HSE06 hybrid DFT gives RaNi2(AsO4)2 in R-3 a calculated bandgap of 4.8 eV.

HSE06 hybrid DFT gives ZnNa6S4 in P63mc a calculated bandgap of 3.2 eV. Measurements on ZnNa6S4 (P63mc) find a band gap of 3.47 eV (diffuse reflectance).

GGA-PBEsol predicts that Zn5CdSe4Te2 in P31m (on the lattice of MgZn5Se4Te2) has a calculated bandgap of 0.9 eV.

rVV10 gives CoFeSc4 in I422 a calculated bandgap of 0.0 eV.

HSE06 hybrid DFT gives Pt6ZrSi4 in P-6m2 (on the lattice of ZrNi6Si4) a calculated bandgap of 0.0 eV.

HSE06 hybrid DFT predicts that AlGa2Ni3 in P-3m1 has a calculated bandgap of 0.0 eV.

HSE06 hybrid DFT gives NiHfAs in Pnma a calculated bandgap of 0.0 eV.

HSE06 hybrid DFT predicts that CdGa2I6 in R3 has a calculated bandgap of 2.5 eV.

PBE0 predicts that CdAu2GeS4 in Pmn21 has a calculated bandgap of 2.7 eV.

HSE06 hybrid DFT gives Ga2Ti6O in Fm-3m a calculated bandgap of 0.4 eV.

HSE06 hybrid DFT predicts that UCr2K2Se6 in C2/m has a calculated bandgap of 1.6 eV.

HSE06 hybrid DFT gives BiCrI6 in C2 a calculated bandgap of 1.8 eV.

HSE06 hybrid DFT predicts that InSc15Fe7SrS32 in R3m has a calculated bandgap of 1.6 eV.

HSEsol+SOC gives Ga4In2AuAgLa2 in C2 (+1.6% biaxial strain in the (001) plane) a calculated bandgap of 0.0 eV.

vdW-DF2 predicts that Y2Lu3Mg in P4/mmm has a calculated bandgap of 0.0 eV.

HSE06 hybrid DFT predicts that ZrTi2Ni4P4 in Pm has a calculated bandgap of 0.0 eV.

r2SCAN meta-GGA gives RuAcSiH in P4/nmm a calculated bandgap of 0.0 eV.

HSE06 hybrid DFT predicts that ScPbKCl6 in P-31c has a calculated bandgap of 5.1 eV.

HSEsol+SOC gives NbO in Pm-3m (+2% biaxial strain in the (110) plane) a calculated bandgap of 0.0 eV. Experimentally, unstrained NbO (NaCl type, Pm-3m) has a band gap of 0 eV (a metal, no gap).

HSE06 hybrid DFT gives Ag2SiSe3 in Cmc21 a calculated bandgap of 1.6 eV.

G0W0 with spin-orbit coupling gives PbHfB2O6 in R-3 a calculated bandgap of 5.8 eV.

r2SCAN meta-GGA predicts that Y4CS in P2/m has a calculated bandgap of 0.0 eV.

HSE06 hybrid DFT predicts that NbLa2KO6 in C2/m has a calculated bandgap of 5.3 eV.

G0W0 with spin-orbit coupling gives delafossite AgLuO2 a calculated bandgap of 3.9 eV.